With HSE, we obtain for Pb3P6O6N8 [P-3] a theoretical energy band gap of 4.03 eV.
Calculations on Ir$_{3}$Cr [P6$_{3}$/mmc, #194] with r²SCAN yield a ratio of absorption cross-section to particle volume for a small sphere suspended in water at wavelengths of 400 to 700 nm of 5.8 μm²/μm³ and a ratio of absorption cross-section to particle volume for a small sphere suspended in water at wavelengths of 700 to 1350 nm of 3.7 μm²/μm³.
Calculations on Ru$_{2}$BiScO$_{6}$ [C2/m, #12] with rSCAN (remark: doubtful: it includes the strain energy of another functional's geometry) yield a formation energy from the elements of -1.39 eV per atom.
With r²SCAN+rVV10, we obtain for ZrPaI$_{6}$ [P$\bar{3}$1m, #162] an in-plane electron effective mass m*$_{ab}$ of 3.0 mₑ and a conduction-band effective mass along c of 3.4 mₑ.
Calculations on FeLa$_{2}$B$_{10}$ [Pbam, #55] with r²SCAN yield an occupation n_5d per La atom of 1.8, a La 5d-band center vs. E$_{F}$ (occupied states) of -4.21 eV, an occupation n_4f per La atom of 0.2, a La 4f-band center vs. E$_{F}$ (occupied states) of -2.57 eV, an occupation n_3d per Fe atom of 6.7 and a Fe 3d-band center vs. E$_{F}$ (occupied states) of -2.33 eV.
Calculations on Au$_{3}$In$_{2}$Sb$_{5}$ [R3m, #160] with PET-OMAD-S (machine-learned potential) yield a lowest zone-center optical phonon frequency (negative if imaginary) of 12.59 cm-1.
With GGA-PBEsol, we obtain for manganese(IV) oxide (MnO$_{2}$) [Pnnm, #58] an electronic density of states near the Fermi level (within about 0.2 eV) of 0.241 states/eV per atom and a maximum local spin moment of 2.160 μB. When MnO2 (rutile, P42/mnm) is measured, the ordered moment is 2.34 μB (for Mn, neutron scattering).
Calculations on MgNi2Ga [Pm-3m] with MACE-MPA-0 (machine-learned potential) yield a bulk modulus of 109 GPa.
Calculations on InTa$_{7}$ [Cmmm, #65] with r²SCAN yield a ratio of absorption cross-section to particle volume for a small sphere suspended in water at wavelengths of 400 to 700 nm of 14 μm²/μm³ and a ratio of absorption cross-section to particle volume for a small sphere suspended in water at wavelengths of 700 to 1350 nm of 4.6 μm²/μm³.
With rMS-RPBEl, we obtain for silver hexafluorotitanate (Ag$_{2}$TiF$_{6}$) [P$\bar{3}$1m, #162] a formation energy from the elements of -2.19 eV per atom.
Calculations on Zn$_{2}$Pd$_{2}$MgBa [P$\bar{3}$m1, #164] with r²SCAN yield an average atomic basin volume of barium from Bader analysis of 29.2 Å3, an average atomic basin volume of magnesium from Bader analysis of 6.2 Å3, an average atomic basin volume of palladium from Bader analysis of 27.6 Å3 and an average atomic basin volume of zinc from Bader analysis of 19.1 Å3.
With HSE, we obtain for the $\mathrm{As_{Si}}$–$\mathrm{Hf_{Si}}$ pair in quartz (silicon(IV) oxide) [P3$_{2}$21, #154] (remark: shallow levels aren't counted) a highest stable charge state of 1 e.
With r²SCAN, we obtain for RhZr$_{3}$C [Cmcm, #63] a resistivity–mean free path product along the worst axis of 26.3 ×10⁻¹⁶ Ω m².
With r²SCAN, we obtain for ScTi2NiIr2Al3 [Amm2] a Fermi-level density of states g(E$_{F}$) in the presence of SOC of 0.57 per eV per atom and a cohesive energy including spin-orbit coupling of 5.45 eV per atom.
Calculations on ThTl$_{2}$I$_{2}$Br$_{4}$ [C2/m, #12] with r²SCAN+rVV10 shifted to the HSE06 gap yield a n(0) of 2.07, an ion-clamped dielectric constant of 4.29, a refractive index at a wavelength of 589 nm of 2.15, a birefringence Δn at long wavelengths of 0.035, a birefringence at a wavelength of 589 nm of 0.041 and a ν$_{d}$ of 19.
Calculations on a (30$\bar{1}$)-oriented Ir$_{2}$RuPdTe$_{8}$ surface [P2$_{1}$/m, #11] with r²SCAN+rVV10 yield a surface energy per unit area of 0.75 J/m^2.
Calculations on Li4Cu3CrO8 [R-3m] with r²SCAN+U yield a cell volume per atom of 8.6 A^3/atom.
With r²SCAN+rVV10, we obtain for P$\bar{3}$m1 HfS$_{2}$ (0001) with a P4$_{2}$/nmc ZrO$_{2}$ (101) overlayer a work per unit area to separate the interface into two free surfaces of 0.426 J/m^2, a d$_{min}$ (film–substrate) of 3.13 angstrom and an interface dipole Δ of 0.675 eV.
With r²SCAN, we obtain for a (101)-oriented Ru$_{2}$EuSi$_{2}$ surface [I4/mmm, #139] (top layer Ru, then Si) a workfunction of 4.45 eV.
Calculations on Rh4Zn3As [P4/mmm] with r²SCAN+rVV10 yield a bulk modulus of 208 GPa.
Calculations on p-type conduction in mercury difluoride (HgF$_{2}$) [Fm$\bar{3}$m, #225] with HSE06 with spin–orbit coupling yield a Seebeck coefficient α for a doping density of 1e+18/cm³ at 600 K of 769 μV/K, a Seebeck coefficient α for a doping density of 1e+19/cm³ at 600 K of 572 μV/K, a Seebeck coefficient α for a doping density of 1e+20/cm³ at 600 K of 378 μV/K and a Seebeck coefficient α for a doping density of 1e+21/cm³ at 600 K of 209 μV/K.
With r²SCAN, we obtain for ZnPd$_{4}$Y$_{2}$Si$_{3}$ [P$\bar{4}$m2, #115] a ratio of absorption cross-section to particle volume for a small sphere suspended in water at wavelengths of 400 to 700 nm of 27 μm²/μm³ and a ratio of absorption cross-section to particle volume for a small sphere suspended in water at wavelengths of 700 to 1350 nm of 6.2 μm²/μm³.
With r²SCAN, we obtain for AuPd$_{2}$Hf$_{2}$ [Cmcm, #63] an average Bader charge of Hf of 1.78 e, an average Bader charge of Pd of -1.00 e and an average Bader charge of Au of -1.55 e.
With GGA-PBEsol, we obtain for CuLiNaPS$_{4}$ [I$\bar{4}$, #82] (+0.8% (001) biaxial strain) (remark: without LO-TO splitting) a highest Γ-point phonon frequency of 516 cm-1.
Calculations on YCaSe$_{2}$ [P4/mmm, #123] with r²SCAN yield a Debye temperature derived from elastic moduli of 340.3 K.
With r²SCAN+rVV10, we obtain for amorphous Ga23Sb7Te70 (remark: a learned potential made the glass) a harmonic specific heat at 500 K of 0.217 J/g·K and a harmonic specific heat at 600 K of 0.217 J/g·K.
Calculations on Bi on ZnSe(001) with r²SCAN yield an interface energy of 0.633 J/m^2.
With r²SCAN, we obtain for NpSc$_{2}$Li$_{3}$Se$_{6}$ [C2/m, #12] a net spin moment of 0.00 μB/atom.
Calculations on P$\bar{3}$1m CdAs$_{2}$O$_{6}$ (10$\bar{1}$0) with an Ibam V$_{6}$Si$_{5}$ (010) overlayer with r²SCAN+rVV10 yield a d$_{min}$ (film–substrate) of 1.68 angstrom and an interface dipole Δ of -2.52 eV.
Calculations on neodymium oxysulphide (Nd$_{2}$O$_{2}$S) [P$\bar{3}$m1, #164] with DD-r²SCANH (remark: 4f levels left out) yield a theoretical energy band gap of 4.59 eV. Experimentally, it has an optical gap of 4.28 eV (at an unstated temperature).
Calculations on RuMnGdGe$_{2}$ [I$\bar{4}$m2, #119] with PBEsol+DMFT yield a maximum dynamically screened moment of a d shell in the paramagnetic state of 2.766 μB and a largest instantaneous d-shell moment m$_{inst}$ of 3.105 μB.
With r²SCAN, we obtain for Ag$_{2}$Y$_{3}$ [I4/mmm, #139] a Fermi-level DOS projected onto Y 4d orbitals (per eV per Y atom) of 0.73 and a Fermi-level DOS projected onto Ag 4d orbitals (per eV per Ag atom) of 0.048.